Computed values

PdRh3Te8 (C2/m) was studied in r²SCAN+rVV10, where its imaginary dielectric function ε$_{2}$ (interband only) at 3 eV equals 12 and its imaginary dielectric function ε$_{2}$ (interband only) at 5 eV equals 4.3.
Co$_{2}$FeAl(110)/perovskite CaSnO$_{3}$(001) was studied in r²SCAN+rVV10, where its shortest interatomic distance across the interface equals 1.85 angstrom and its interfacial dipole shift equals 1.28 eV.
the W-Mo-Co compound WMo$_{2}$Co$_{2}$ (I4mm, No. 107) was studied in DFT (PBEsol), where its electronic DOS in a window of about ±0.4 eV centered on the Fermi energy equals 1.043 states/eV per atom, its spin polarisation of the electronic states near the Fermi level equals -30.38 % and its largest atomic spin magnetic moment equals 0.839 μB.
LaVO4 (P4/nbm) was studied in DFT (r2SCAN), where its modulus of elasticity in shear equals 54.1 GPa, its tensile modulus equals 143 GPa, its Poisson's ratio (μ) equals 0.32, its density ρ equals 5.25 g/cm3, its bulk modulus B equals 130 GPa and its universal elastic anisotropy index equals 0.29. In experiments on LaVO4 (P21/c), the bulk modulus is 106 GPa (equation of state).
Within DFT (r2SCAN), Cu$_{4}$La$_{4}$O$_{4}$Se$_{3}$S (P4mm, No. 99) (remark: without LO-TO splitting) is found to have a highest Γ-point phonon frequency of 531 1/cm.
Within HSEsol, Ga$_{3}$AsP$_{3}$H$_{3}$ (Cmc2$_{1}$, No. 36) is found to have a calculated lowest direct bandgap of 2.27 eV, a bandgap calculated with spin–orbit coupling (SOC) of 2.24 eV, a density ρ of 3.69 g/cm3 and an energy relative to the most stable decomposition products of 49 meV/atom.
Within SevenNet-l3i5 (machine-learned potential), the (10$\bar{1}$0) surface of Nb-Co-Al compound Nb$_{2}$CoAl$_{3}$ (P6$_{3}$/mmc, No. 194) (8.9 Å film) is found to have a surface energy σ of 1.71 J/m^2.
the yttrium iridium tin silicide Y$_{2}$Ir$_{5}$SnSi$_{2}$ (P4/mbm, No. 127) was studied in DFT (r2SCAN), where its ⟨q$_{Bader}$⟩(Y) equals 1.81 e, its ⟨q$_{Bader}$⟩(Ir) equals -1.30 e, its ⟨q$_{Bader}$⟩(Sn) equals 0.71 e and its ⟨q$_{Bader}$⟩(Si) equals 1.08 e.
Within DFT (PBEsol), Sc7Ru2Te2 (Imm2) is found to have a density ρ of 5.51 g/cm3, an energy relative to the most stable decomposition products of 31 meV/atom and a DOS at the Fermi level of 0.93 per eV per atom.
Ga$_{2}$PtRhFe$_{2}$Ti$_{2}$ (P$\bar{4}$m2, No. 115) was studied in DFT (r2SCAN), where its density of states at the Fermi level equals 0.27 per eV per atom.
Within DFT (r2SCAN), the Pt-In-Ga compound PtInGa$_{4}$ (P2$_{1}$/m, No. 11) is found to have an optical dielectric constant (real part, 633 nm) of -20 and an imaginary permittivity ε″ at 633 nm of 31.
Within DFT (PBEsol), the vanadium titanium germanide VTiGe$_{4}$ (C2/m, No. 12) is found to have a min. optical phonon freq. at Γ (imag. as negative) of 116.5 1/cm.